{"compound": "Rb₂CdSnTe₄", "space_group": "I4̄2m", "method": "HSE06", "calculated least direct gap [eV]": 1.83, "calculated band gap with spin-orbit coupling [eV]": 1.27, "calculated least direct gap with spin-orbit coupling [eV]": 1.78}
{"compound": "beta-LiGaO₂", "system": "r2SCAN-optimized structure", "method": "G0W0 from HSE06", "calculated least direct gap [eV]": 6.69, "measured": "band gap 5.2 eV"}
{"compound": "MnTaO₄", "space_group": "C2/m", "method": "HSE06", "calculated least direct gap [eV]": 3.33, "calculated band gap with spin-orbit coupling [eV]": 2.85}
{"compound": "ringwoodite (Mg₂SiO₄)", "method": "HSE06", "calculated least direct gap [eV]": 7.00, "calculated band gap with spin-orbit coupling [eV]": 6.99, "measured": "Mg2SiO4 (forsterite, Pnma): band gap 8.7 eV (300 K, normal-incidence specular reflectance)"}
{"compound": "C₁₄H₁₇NO₃S", "space_group": "P2₁", "method": "HSE06", "calculated least direct gap [eV]": 5.22, "calculated band gap with spin-orbit coupling [eV]": 5.22}
{"compound": "Cs₂AgIrF₆", "space_group": "Fm3̄m", "method": "HSE06", "calculated least direct gap [eV]": 3.58, "calculated band gap with spin-orbit coupling [eV]": 3.24, "calculated least direct gap with spin-orbit coupling [eV]": 3.24}
{"compound": "MgVO₂", "space_group": "R3̄m", "method": "HSE06", "calculated least direct gap [eV]": 3.38}
{"compound": "Pb₂Cu(PO₄)₂", "space_group": "C2/m", "method": "r²SCAN", "calculated least direct gap [eV]": 1.96, "calculated band gap with spin-orbit coupling [eV]": 1.88}
{"compound": "Na₂MgNbS₂F₃", "space_group": "P6̄m2", "method": "HSE06", "calculated least direct gap [eV]": 0.73}
{"compound": "K₄Au₂BiAs", "space_group": "Amm2", "method": "HSE06", "calculated least direct gap [eV]": 1.59, "calculated band gap with spin-orbit coupling [eV]": 1.36, "calculated least direct gap with spin-orbit coupling [eV]": 1.40}
{"compound": "Rb₃ScCr₂Se₆", "space_group": "C2/m", "method": "HSE06", "calculated least direct gap [eV]": 2.08}
{"compound": "C₆H₁₀N₄O₈S₂Zn", "space_group": "P1̄", "method": "GW (G0W0 from r2SCAN)", "calculated least direct gap [eV]": 7.89, "quasiparticle weight at valence top": 0.81, "quasiparticle weight at conduction bottom": 0.82, "calculated band gap with spin-orbit coupling [eV]": 7.88, "calculated least direct gap with spin-orbit coupling [eV]": 7.89}
{"compound": "Rb3DyCl6", "space_group": "P21/c", "method": "HSE06", "remark": "4f levels left out", "calculated least direct gap [eV]": 6.86}
{"compound": "Cd₂GeSe₄", "space_group": "I4̄2m", "method": "HSE06", "calculated least direct gap [eV]": 2.37, "calculated band gap with spin-orbit coupling [eV]": 2.29}
{"compound": "TiV₂S₇", "space_group": "P1̄", "method": "HSE06+D3", "calculated least direct gap [eV]": 0.80, "density [g/cm³]": 3.60}
{"compound": "γ′-GaSe", "space_group": "R3̄m", "method": "HSE06", "calculated least direct gap [eV]": 1.70, "calculated band gap with spin-orbit coupling [eV]": 1.68, "measured": "GaSe (2H epsilon layered hexagonal, P-6m2): smallest direct gap 2.02 eV (300 K, optical absorption); GaSe (layered): band gap 2.05 eV (300 K, direct)"}